compound & symmetry & system & method & remark & result & observed \\
\hline
Si (111) surface & - & H-capped slab of thickness 9.5 Å & DFT (PBEsol) & - & surface ionization energy 4.79 eV & - \\
CrCo₃AgSe₅ & R3m, #160 & - & DFT (r2SCAN) & - & energy of formation -0.39 eV/atom & - \\
Na2Pb2S3 & I213 & - & DFT (r2SCAN) & - & electronic permittivity by r2SCAN 8.53 & - \\
Be₂YEu₂Si₄ & P3̄m1, #164 & - & DFT (r2SCAN) & - & volume 19.3 Å³/atom & - \\
InAgTe₂ & P4̄m2, #115 & - & hybrid DFT (HSE06) & - & calculated least direct gap 0.70 eV & InAgTe2 (I-42d): smallest direct gap 1.12 eV (300 K, absorption) \\
WMoTe4 & Pmmn & - & DFT (LDA) & doubtful: it includes the strain energy of another functional's geometry & energy of formation -0.19 eV/atom & - \\
4H-SnS₂ & - & sheet, number of layers: 4 & PBE+D3(BJ) & - & cleavage energy 0.33 J/m2 & - \\
Ba2CdUO6 & Fm-3m & - & DFT (r2SCAN) & - & density 7.40 g/cm³; cohesive energy 5.72 eV/atom & - \\
K₃BP₂ & C2/c, #15 & - & DFT (PBE) & - & volume 29.7 Å³/atom & volume 29.20 Å³/atom (diffraction) \\
Ni₃Mg₃CuO₈ & P1̄, #2 & - & DFT (r2SCAN) & the magnetic order is undecided & net moment 0.20 μB/atom & - \\
hübnerite (WMnO₄) & - & (100) biaxial strain, ε = +4.5% & DFT (PBEsol) & - & hole mass (harmonic mean over directions) 1.053 m_e; largest spin moment on one atom 4.273 μB; energy relative to the unstrained cell 29.87 meV/atom; mean in-plane stress, positive in tension 9.475 GPa & unstrained WMnO4 (P2/c): ordered moment 4.42 μB (for Mn) \\
cubic NaBH₄ & F4̄3m, #216 & - & DFT (r2SCAN) & - & net moment 0.00 μB/atom & - \\
AlInN₂ & P3m1, #156 & - & DFT (PBEsol) & - & elastic constant C33 333.1 GPa; elastic constant C44 62.34 GPa; Poisson's ratio (Hill average) 0.297; Vickers hardness (empirical estimate) 11.47 GPa; longitudinal speed of sound in a polycrystal 6.945 km/s; transverse speed of sound in a polycrystal 3.729 km/s & - \\
InRh₂Sc & Fm3̄m, #225 & - & DFT (r2SCAN) & - & bulk modulus 166 GPa & - \\
anatase-type SnO₂ & I4₁/amd, #141 & - & rigid-ion Morse (force field) & - & volume 13.2 Å³/atom & SnO2 (P42/mnm): volume 11.91 Å³/atom (diffraction) \\
MnScTiO4 & C2/c & - & r²SCAN+U+rVV10 & - & density 4.22 g/cm³; energy above competing phases 27 meV/atom & - \\
Th2RuPdBi2 & P-4m2 & - & hybrid DFT (HSE06) & - & calculated least direct gap 0.87 eV & - \\
ZrSr₂GeO₆ & I4/m, #87 & - & DFT (r2SCAN) & - & energy of formation -3.05 eV/atom & - \\
PtPaP & P6₃/mmc, #194 & - & DFT (PBEsol) & - & lowest plasma frequency of any direction 1.03 eV; highest plasma frequency of any direction 2.34 eV; root-mean-square Fermi velocity 1.60 10⁵ m/s; resistivity times mean free path 33.8 10⁻¹⁶ Ω m²; resistivity times mean free path, along the best axis 17.0 10⁻¹⁶ Ω m²; resistivity times mean free path, along the worst axis 66.6 10⁻¹⁶ Ω m² & - \\
In2PAs & P-4m2 & -1.5% biaxial strain in the (001) plane & PET-OMAD-S (machine-learned potential) & - & lowest optical phonon at the zone centre (negative if imaginary) 57.22 cm⁻¹ & - \\
YbLa₂S₄ & I4̄2d, #122 & - & DFT (r2SCAN) & - & volume 23.2 Å³/atom & - \\
NH₃S₂O₂ & Cm, #8 & - & r²SCAN+D4 & - & calculated least direct gap 3.73 eV & - \\
NiCoHfSi₂ & I4̄m2, #119 & - & PET-OMat-S (machine-learned potential) & - & elastic constant C44 96.59 GPa; Poisson's ratio (Hill average) 0.302; longitudinal speed of sound in a polycrystal 5.750 km/s; transverse speed of sound in a polycrystal 3.063 km/s; elastic Debye temperature 428.6 K & - \\
Sc₂RbI₂F₅ & I4/mmm, #139 & - & r²SCAN+rVV10 & - & shear modulus 20 GPa; Young's modulus 49.9 GPa & - \\